DFT results

At the r²SCAN level, Ca3Pd2Au4 in C2/m shows a volume of 22.1 Å³/atom.

According to GGA-PBEsol, ZrV4Mo3 in P4/mmm has a volume of 14.7 Å³/atom.

At the GGA-PBEsol level, Co5NiAl6 in P2/m shows a volume of 11.3 Å³/atom.

According to PBE0, BiSc2AlN4 in Pmmm has a volume of 12.0 Å³/atom.

According to r²SCAN+rVV10, AuI7 in P-1 has a volume of 40.5 Å³/atom.

According to GGA-PBEsol, Sr2Hg2As3 in C2/m has a volume of 25.8 Å³/atom.

According to r²SCAN, PuZrF6 in Fm-3m has a volume of 22.1 Å³/atom.

Experimentally, unstrained Al4C3 (R-3m) has a volume of 11.42 Å³/atom (diffraction). At the SCAN+rVV10 level, rhombohedral Al4C3 in R-3m (-1.5% biaxial strain in the (11-20) plane) shows a volume of 11.1 Å³/atom.

According to r²SCAN, Na2Pd4Ga3 in Cmce has a volume of 17.1 Å³/atom.

According to r²SCAN, Nd3Pt4 in R-3 has a volume of 22.3 Å³/atom.

At the r²SCAN level, SrLa2Rh in R3m shows a volume of 39.2 Å³/atom.

Experimentally, Sr2OI2 (Ibam) has a volume of 31.09 Å³/atom (173 K, diffraction). According to r²SCAN+rVV10, Sr2OI2 in Ibam has a volume of 31.3 Å³/atom.

At the r²SCAN level, HoRuB4 in Pbam shows a volume of 10.0 Å³/atom.

According to r²SCAN, Ca8GaSn2 in C2/m has a volume of 32.4 Å³/atom.

As measured, unstrained CuAl2O4 (Fd-3m) has a volume of 9.40 Å³/atom (diffraction). At the MACE-MPA-0 (machine-learned potential) level, copper aluminate spinel (+0.5% uniaxial deformation along [111]) shows a volume of 9.8 Å³/atom.

According to HSE, Ca3Ga2N4 in I41/acd has a volume of 13.8 Å³/atom.

At the SevenNet-0 (machine-learned potential) level, Rh5Ge3 in Pbam shows a volume of 14.5 Å³/atom.

According to r²SCAN, Y4GePSe2 in P2/m has a volume of 24.2 Å³/atom.

According to r²SCAN+SOC, BePbS2 in Pmc21 has a volume of 23.5 Å³/atom.

According to SevenNet-0 (machine-learned potential), CrWB8 in Pmn21 (at 8 GPa) has a volume of 7.9 Å³/atom.

According to r²SCAN+rVV10, BaCaZnAs2 in Cmc21 has a volume of 26.3 Å³/atom.

At the HSE level, Pb4SnS4Se in R-3m shows a volume of 26.7 Å³/atom.

At the PBEsol+U level, ZnZrF6 in R-3 shows a volume of 16.2 Å³/atom.

According to HSE, LuInSe2 in R3m (-1% biaxial strain parallel to (0001)) has a volume of 27.5 Å³/atom.

At the rVV10 level, SiSeS in P2/m shows a volume of 20.5 Å³/atom.

At the r²SCAN level, SrTaSO7 in Cm shows a volume of 12.8 Å³/atom.

At the r²SCAN+rVV10 level, Si2Se3S in Cm shows a volume of 27.2 Å³/atom.

Experimentally, Sc2Sb (P4/nmm) has a volume of 23.09 Å³/atom (293 K, diffraction). At the r²SCAN level, Sc2Sb in P4/nmm shows a volume of 23.2 Å³/atom.

At the r²SCAN+rVV10 level, Cs3RhCl7 in P4/mbm shows a volume of 31.1 Å³/atom.

At the r²SCAN+rVV10 level, K3As2Br6Cl3 in P-3m1 shows a volume of 29.9 Å³/atom.

According to r²SCAN, CaBeSi2O6 in C2/c has a volume of 11.6 Å³/atom.

Measurements on unstrained BiNbO4 (P-1) find a volume of 13.55 Å³/atom (diffraction). At the r²SCAN level, bismuth niobate in Cmc21 (-1% uniaxial deformation along [100]) shows a volume of 13.9 Å³/atom.